Calculated properties

Q: What does r2SCAN give for Ni$_{4}$Ga$_{3}$Ge in R3, #146?
A: The bulk modulus B$_{0}$ is 164 GPa.

Q: What does r2SCAN give for Ba$_{3}$Sr$_{13}$ in Amm2, #38?
A: The bulk modulus B$_{0}$ is 11 GPa.

Task: estimate the PET-OMAD-S (machine-learned potential) result for TaNbSi2P2 in P4mm.
Answer: bulk modulus B$_{0}$ 170 GPa

Q: What does r2SCAN give for Mn$_{2}$AlGe in P4/mmm, #123?
A: The bulk modulus B$_{0}$ is 101 GPa.

Q: What does r²SCAN+rVV10 give for BN in F$\bar{4}$3m, #216?
A: The bulk modulus B$_{0}$ is 395 GPa.
As measured, it has a bulk modulus of 395 GPa (zinc blende, single crystal, 295 K, x-ray diffraction in diamond anvil cell).

Q: What does r2SCAN give for Na$_{3}$Li$_{3}$As$_{2}$ in Cmce, #64?
A: The bulk modulus B$_{0}$ is 30 GPa.

Task: estimate the r²SCAN+U result for CuCr$_{2}$O$_{6}$ in P$\bar{1}$, #2.
Answer: bulk modulus B$_{0}$ 55 GPa

Q: What does r²SCAN+rVV10 give for Sr$_{4}$LaSbTe$_{2}$Se$_{2}$ in R3m, #160?
A: The bulk modulus B$_{0}$ is 43 GPa.

Q: What does r²SCAN+rVV10 give for Ba$_{2}$CuZrS$_{5}$ in Cmc2$_{1}$, #36?
A: The bulk modulus B$_{0}$ is 49 GPa.

Q: What does r²SCAN+rVV10 give for GdPSeS$_{3}$ in P2$_{1}$/m, #11?
A: The bulk modulus B$_{0}$ is 27 GPa.

Task: estimate the r2SCAN result for BaPdInGa in R3m.
Answer: bulk modulus B$_{0}$ 51 GPa

Q: What does r2SCAN give for Zn$_{2}$Ge$_{2}$AsP$_{3}$ in C2, #5?
A: The bulk modulus B$_{0}$ is 81 GPa.

Task: estimate the optB88-vdW result for zinc-blende AlP in F-43m.
Answer: bulk modulus B$_{0}$ 84 GPa
Measurements on it find a bulk modulus of 95 GPa.

Q: What does r2SCAN give for Fe$_{3}$Co in Pmma, #51?
A: The bulk modulus B$_{0}$ is 197 GPa.

Task: estimate the MACE-MPA-0 (machine-learned potential) result for Mg$_{2}$TeSe$_{5}$ in C2/c, #15.
Answer: bulk modulus B$_{0}$ 32 GPa

Task: estimate the r²SCAN+rVV10 result for Rb$_{2}$S$_{2}$ in P$\bar{6}$2m, #189.
Answer: bulk modulus B$_{0}$ 20 GPa

Q: What does r2SCAN give for ScMgCo$_{4}$B$_{4}$ in P4/mmm, #123?
A: The bulk modulus B$_{0}$ is 188 GPa.

Q: What does r2SCAN give for NdRh₃Si₂ in Imma, no. 74?
A: The bulk modulus B$_{0}$ is 183 GPa.

Q: What does r2SCAN give for PbMoO$_{2}$ in C2/m, #12?
A: The bulk modulus B$_{0}$ is 108 GPa.

Q: What does r2SCAN give for Ca$_{2}$InTaO$_{6}$ in C2/m, #12?
A: The bulk modulus B$_{0}$ is 168 GPa.

Q: What does LDA give for Pd$_{2}$PtAl in P4/mmm, #123?
A: The bulk modulus B$_{0}$ is 227 GPa.

Q: What does r²SCAN+rVV10 give for La$_{6}$As$_{2}$PSe$_{3}$ in C2/m, #12?
A: The bulk modulus B$_{0}$ is 74 GPa.

Q: What does r²SCAN+rVV10 give for CaSn$_{2}$Br$_{6}$ in C2/m, #12?
A: The bulk modulus B$_{0}$ is 20 GPa.

Q: What does PET-OMat-S+D3(BJ) (machine-learned potential) give for AgAuS in C2/c, #15?
A: The bulk modulus B$_{0}$ is 36 GPa.

Task: estimate the PBEsol result for HfZr$_{3}$S$_{6}$Se$_{2}$ in R$\bar{3}$m, #166 (using the TiZr$_{3}$S$_{6}$Se$_{2}$ cell parameters).
Answer: bulk modulus B$_{0}$ 49 GPa

Q: What does rVV10 give for PbZnTe$_{2}$ in R3m, #160?
A: The bulk modulus B$_{0}$ is 24 GPa.

Q: What does r2SCAN give for CrNi$_{4}$Zn$_{3}$ in P4/mmm, #123?
A: The bulk modulus B$_{0}$ is 165 GPa.

Task: estimate the r²SCAN+rVV10 result for Sn$_{3}$GeTe$_{4}$ in P4/mmm, #123.
Answer: bulk modulus B$_{0}$ 48 GPa

Q: What does r²SCAN+rVV10 give for Ba4WN4Cl2 in P21/m?
A: The bulk modulus B$_{0}$ is 34 GPa.

Task: estimate the r2SCAN result for SrZnGa in P-6m2.
Answer: bulk modulus B$_{0}$ 39 GPa

Task: estimate the r2SCAN result for BaIn$_{4}$Sn$_{3}$ in P4/mmm, #123.
Answer: bulk modulus B$_{0}$ 40 GPa

Task: estimate the PBEsol result for hexagonal TiB$_{2}$.
Answer: bulk modulus B$_{0}$ 266 GPa
As measured, TiB2 (P6/mmm) has a bulk modulus of 244 GPa.